First-principles data

the study of doping limits (r2SCAN, against HSE06's band edges) gives tetragonal CaPrAlO$_4$ [No. 107] a n-type doping limit below the conduction-band bottom of -0.01 eV, a p-type doping limit above the valence-band top of 1.35 eV and a lower doping limit of -0.01 eV. PET-OMat-S (machine-learned potential) gives monoclinic ordered Mg$_{0.2}$Cd$_{0.6}$Hg$_{0.2}$Te [No. 8] a formation energy of -0.48 eV/atom. r2SCAN+rVV10 predicts that orthorhombic SrLaAuSeS$_2$ [No. 63] (remark: elastically unstable) has an elastic constant (C44) of -12.2 GPa, an elastic constant (C55) of 26.3 GPa and an elastic constant (C66) of 35.6 GPa. r²SCAN predicts that Sb migration by the interstitial mechanism in WS2 [P63/mmc] (bulk 2H, charge 0, unpaired electrons: 1) (remark: r2SCAN's barrier changed by -0.34 eV from the smaller supercell to the larger, so it may not be converged in the cell's size) has a migration barrier (within the (0 0 1) plane) of 0.60 eV. r²SCAN gives Ga3PAsBi [Imm2] a calculated band gap of 0.00 eV. r²SCAN predicts that rhombohedral Ba$_6$Mg$_7$ [No. 166] has a shear modulus of 8.3 GPa, a Young's modulus of 21.4 GPa, a Poisson ratio of 0.28, a density of 3.25 g/cm³, a hydrostatic bulk modulus of 16.3 GPa and a universal anisotropy index of 0.12. r²SCAN gives perovskite potassium zinc trifluoride a magnetic moment of 0.00 μB/atom. r2SCAN + SOC gives CaAl2Si2-type BaCd2As2 [P-3m1] (remark: The undoped crystal's own electrons and holes change the coefficient by 10 μV/K or more up to 10¹⁹ per cm³ at 900 K, and the second set's often at heavier doping and lower temperature too. Those values hang on the gap, and on giving electrons and holes the same relaxation time. r2SCAN usually makes a gap too narrow. HSE06 gives these bands a gap of 0.88 eV) a undoped Seebeck coefficient (600 K) of -332 μV/K and a undoped Seebeck coefficient (900 K) of -228 μV/K. r2SCAN+U predicts that trigonal BiNiUO$_6$ [No. 147] has an energy above hull of 63 meV/atom and a density of 8.37 g/cm³. r²SCAN predicts that quadruple perovskite SrCu$_3$Ru$_4$O$_{12}$ has a states at the Fermi level of 0.31 per eV per atom. r²SCAN predicts that tetragonal CrIr$_3$ [No. 139] has a density of 18.86 g/cm³, an energy above competing phases of 55 meV/atom, a cohesive energy of 6.41 eV/atom and a states at Fermi level of 0.65 per eV per atom. HSE06 gives Ga4Bi3As [P-43m] a calculated band gap with spin-orbit coupling of 0.00 eV. B3LYP+SOC predicts that tetragonal Rb$_2$CdF$_2$I$_2$ [No. 139] (remark: doubtful: it relaxed to a cell whose proportions differ from the given one's by over 8%) has a lowest optical phonon at the zone centre (negative if imaginary) of 34.16 cm⁻¹. r2SCAN with HSE06 band edges gives the point defect Al$_{\mathrm{N}}$ in cubic aluminium nitride [No. 216] (remark: further charges may be stable) a transition level below conduction band (+4/+3) of 2.35 eV, a transition level above valence band (+3/+2) of 2.68 eV, a transition level below conduction band (+3/+2) of 1.88 eV, a transition level above valence band (+2/+1) of 3.48 eV, a transition level below conduction band (+2/+1) of 1.08 eV and a transition level above valence band (+1/0) of 3.87 eV. r2SCAN+D3(BJ) predicts that hexagonal LuHBr$_2$ [No. 194] has a density of 6.652 g/cm³, a mean distance to the nearest neighbour of 2.502 Å, a lattice constant a of 3.715 Å, a lattice constant c of 14.02 Å and a mean distance from the Lu site to its 3 nearest neighbours of 2.145 Å. B3LYP predicts that hexagonal Re$_2$C [No. 194] has a lattice constant a of 2.872 Å and a lattice constant c of 9.873 Å. In experiments on it, a = 2.842, c = 9.858 Å (powder XRD). r²SCAN predicts that PbTi3O7 [P21/m] (at 300 K) has a frequency below which heat is carried (50%) of 69 cm-1 and a frequency below which heat is carried (90%) of 347 cm-1. Boltzmann equation in the hybrid HSE06 predicts that Ba5Nb4O15 [P-3m1] (temperature: 300) has a mean lattice thermal conductivity at 300 K by the Boltzmann equation in HSE06 of 2.07 W/(m K), a lattice thermal conductivity in its worst direction at 300 K by the Boltzmann equation in HSE06 of 1.55 W/(m K), a ratio of the best direction's lattice thermal conductivity to the worst's at 300 K by the Boltzmann equation in HSE06 of 1.51, a mean width of the phonons, as a share of their frequency, at 300 K by the Boltzmann equation in HSE06 of 3.37 % and a share of the lattice thermal conductivity that is tunnelling between modes at 300 K by the Boltzmann equation in HSE06 of 26.49 %. PBEsol predicts that tetragonal ordered KMgAs$_{0.5}$Sb$_{0.5}$ [No. 99] (remark: without LO-TO splitting) has a highest zone-center phonon of 279 cm-1. LDA predicts that cubic YGa$_3$ [No. 221] has a density of states within about 0.4 eV of the Fermi level of 0.383 states/eV per atom. r²SCAN predicts that tetragonal Cu$_{15}$Zn$_4$Ge [No. 123] has an electrons per atom (filled shells, Cu 3d) of 9.8, a band centre from the Fermi level (filled shells, Cu 3d) of -3.27 eV, an electrons per atom (filled shells, Zn 3d) of 10, a band centre from the Fermi level (filled shells, Zn 3d) of -7.74 eV, an electrons per atom (filled shells, Ge 4s) of 1.6 and a band centre from the Fermi level (filled shells, Ge 4s) of -9.10 eV. r2SCAN+rVV10 predicts that WSe3 [Cmcm] has a formation energy of 0.01 eV/atom. r²SCAN gives Mg14GaSn [P4/mmm] a nearest neighbours (Mg–Ga) of 3.08 Å, a nearest neighbours (Mg–Mg) of 3.09 Å and a nearest neighbours (Mg–Sn) of 3.13 Å. r2SCAN+rVV10 gives CsCl-type barium monosulfide a bulk modulus of 52 GPa. In the lab, it shows a bulk modulus of 21.4 GPa (8-coordinate, high-pressure phase). PBEsol predicts that KAgF2 [P63/mmc] (-1.5% biaxial strain in the (11-20) plane) has an energy relative to the unstrained cell of 1.353 meV/atom and a mean in-plane stress, positive in tension of -0.892 GPa. HSE06+D3 gives α-niobium(IV) oxide a calculated band gap of 1.46 eV. In the lab, it shows a band gap of 0.88 eV. r2SCAN+rVV10 gives MoS2 on SbI3 a binding energy of 12.78 meV/Å², a spacing of 3.563 Å and an interface dipole of 0.081 eV. DD-r2SCANH with spin-orbit coupling gives monoclinic KAsSe$_2$ [No. 9] a calculated band gap of 2.74 eV. r²SCAN predicts that orthorhombic CuAuIn [No. 74] has a field gradient Vzz (Cu) of -5.75 ×10²¹ V/m², a field gradient's asymmetry (Cu) of 0.31, a quadrupole coupling size (Cu) of 30.6 MHz, a highest NQR line (Cu) of 15.5 MHz and a field gradient Vzz (In) of -1.85 ×10²¹ V/m². r²SCAN gives U3O8 [Cmmm] (+0.75% biaxial strain in the (010) plane) a volume of 15.4 Å³/atom. In the lab, unstrained U3O8 (C222) shows a volume of 15.08 Å³/atom (diffraction). HSE06 predicts that Li2CeThSe4 [P2/m] has a calculated band gap of 0.00 eV. r2SCAN+rVV10 shifted to the HSE06 gap gives cubic MgSe (magnesium selenide) [No. 223] an onset of direct absorption at 10 per μm of 4.96 eV, a direct absorption at 589 nm of 0.00 per μm and an efficiency of an ideal solar cell 0.5 μm thick by direct absorption of 1.5 %.